First-principles data

Within r2SCAN+U, Cs₂NaAlCl₆ (Fm-3m, #225) is found to have a computed minimum vertical gap between the valence and conduction bands of 4.85 eV.
CsNi2S2 (I4/mmm) was studied in r²SCAN, where its density equals 5.04 g/cc, its signed distance to the hull of all other phases (positive above) equals 79 meV atom⁻¹, its cohesion energy equals 3.91 eV/atom and its D(E_F) equals 0.72 per eV per atom.
ScAgAu (I4mm, #107) was studied in PBEsol, where its E_form equals -0.6 eV/atom.
NbRh (P4/mmm, #123) was studied in PET-OMAD-S (machine-learned potential), where its V/N equals 15 Å³ per atom. When it is measured, the volume is 15.38 Å³/atom (diffraction).
rock salt lithium chloride was studied in PBE, where its polycrystalline longitudinal elastic wave velocity v_l equals 5.350 km/s, its transverse wave speed c_T in a polycrystalline solid equals 3.145 km/s and its Debye temperature (elastic) equals 403.2 K. When LiCl (Fm-3m) is measured, the longitudinal speed of sound is 5.17 km/s (rock salt, 300 K, Hill average of single-crystal constants, ultrasonic pulse), the transverse speed of sound is 3.052 km/s (rock salt, 295 K, Hill average of measured single-crystal constants, ultrasonic pulse) and the Debye temperature is 422 K (calorimetric, low-temperature limit).
Within LDA, half-Heusler LuPtSb (F-43m) (remark: doubtful: the gap is so narrow that the bands may be crossed or inverted) is found to have a computed smallest direct gap of 0.093 eV.
GeC (R-3m) was studied in optB86b-vdW, where its orientationally averaged effective hole mass (harmonic average) equals 0.282 m₀.
Within r²SCAN, W2C (P-31m) is found to have a V/N of 12 Å³ per atom.
CuBe₂InTe₄ (I-4, #82) was studied in HSE06, where its computed band gap E_g equals 1.7 eV.
spinel CdGa2O4 (Fd-3m) was studied in PBE, where its lowest ω_opt(Γ) (< 0 if imaginary) equals 127.4 1/cm.
RbYS2 (R-3m) was studied in PBEsol, where its shear modulus (VRH average) equals 28.83 GPa, its Young's modulus (Voigt–Reuss–Hill average) equals 71.69 GPa, its elastic stiffness constant C11 equals 90.24 GPa, its elastic stiffness constant C12 equals 24.86 GPa and its elastic stiffness constant C13 equals 26.43 GPa.
ErNiSi₂ (Cmcm, #63) was studied in r²SCAN, where its E_form equals -0.9 eV/atom.
Na₂TeO₃ (sodium tellurite) (Cc, #9) was studied in r²SCAN, where its density equals 4.13 g/cc and its cohesion energy equals 3.73 eV/atom.
LiTiF₃ (Fddd, #70) was studied in r2SCAN+U, where its computed minimum vertical gap between the valence and conduction bands equals 2.12 eV.
1T'''-molybdenum disulfide (P31m, #157) was studied in r2SCAN+D4, where its magnetization M equals 0.0 μB per atom.
Within r²SCAN, NiAlGe (I4/mmm, #139) is found to have an E_form of -0.3 eV/atom.
Within r²SCAN, NiTiS₂ (P-4m2, #115) is found to have an E_form of -1.1 eV/atom.
Within r2SCAN+D4, IrC₂O₂Cl₃ (C2/m, #12) is found to have a density of 3.78 g/cc and a signed distance to the hull of all other phases (positive above) of 85 meV atom⁻¹.
inverse perovskite Ti₃InC was studied in PET-OMAD-S (machine-learned potential) (remark: without LO-TO splitting), where its ω_max(Γ) equals 653 1/cm.
NiMnCr₂O₆ (R3, #146) was studied in r²SCAN, where its maximum local moment m_max equals 2.67 μB and its FM stabilisation energy against the most favourable competing order equals -62 meV per magnetic atom.
LiNiFeV₂O₈ (P-1, #2) was studied in r²SCAN, where its E_form equals -2.2 eV/atom.
InB₂N₂P (P3m1, #156) was studied in r2SCAN+SOC, where its computed smallest direct gap equals 0.548 eV.
Within DD-r2SCANH with spin-orbit coupling, BaZnF₄ (barium zinc fluoride) (Cmc2₁, #36) is found to have an excess of the smallest direct bandgap over the fundamental bandgap at the DD-r2SCANH level of 0.00 eV.
Within r²SCAN, NbC (niobium carbide) (P6₃/mmc, #194) is found to have a DOS within ~0.2 eV of E_F of 0.416 states/eV per atom, a shear modulus (VRH average) of 134.5 GPa, a Young's modulus (Voigt–Reuss–Hill average) of 352.2 GPa, an elastic stiffness constant C11 of 565.0 GPa, an elastic stiffness constant C12 of 179.8 GPa and an elastic stiffness constant C13 of 169.8 GPa. When NbC (B1, Fm-3m) is measured, the shear modulus is 188 GPa (300 K). When NbC (Fm-3m) is measured, the Young's modulus is 580 GPa.
ScGe2NbO8 (I-4m2) was studied in PBEsol, where its ε(0) equals 19.
BGaP₂ (P-4m2, #115) was studied in PBE, where its orientationally averaged effective hole mass (harmonic average) equals 0.244 m₀.
WC-type molybdenum mononitride (P-6m2, #187) was studied in r2SCAN+rVV10, where its E_form equals -0.5 eV/atom. Measurements on MoN (phase not stated) find a formation enthalpy of -17 kcal/mol, or -0.369 eV/atom.
Within an independent-particle absorption spectrum (r2SCAN+rVV10, shifted to G0W0's gap), InBr3 (C2/m) (gap: G0W0, wavelength: 230, thickness: 500) is found to have a computed absorption onset relative to the band gap of 0.13 eV, a polarization anisotropy of the absorption onset of 0.14 eV, an optical absorption coefficient α at 230 nm of 22.13 per μm, a theoretical maximum solar cell efficiency for a film 500 nm thick of 0.0 %, a RI at 230 nm of 2.52 and a birefringence at 230 nm of 0.140.
Within optB86b-vdW, GeIBr (Pmmn) is found to have an E_form of -0.4 eV/atom.
Ti₅ZnGa₂ (I4/mcm, #140) was studied in r²SCAN, where its maximum local moment m_max equals 0.79 μB, its μ_0M_s equals 0.00 T, its absolute spin polarisation at the Fermi level equals 0.0 % and its FM stabilisation energy against the most favourable competing order equals -5 meV per magnetic atom.
A 2D form of ordered WS₁.₅Se₀.₅ (Pm, #6) (1-layer) was studied in MACE-MPA-0+D3(BJ) (machine-learned potential), where its energy of cleavage equals 0.5 J m⁻².
K2Cd3Br8 (R-3m) was studied in r2SCAN+rVV10, where its E_form equals -1.3 eV/atom.